{"formula": "ZrO2 (P21/c, Z = 4, 298 K, diffraction)", "source": "measured", "unit-cell volume [Å³]": 141}
{"formula": "Sn4Au (Aea2, Z = 4, diffraction)", "source": "measured", "unit-cell volume [Å³]": 497}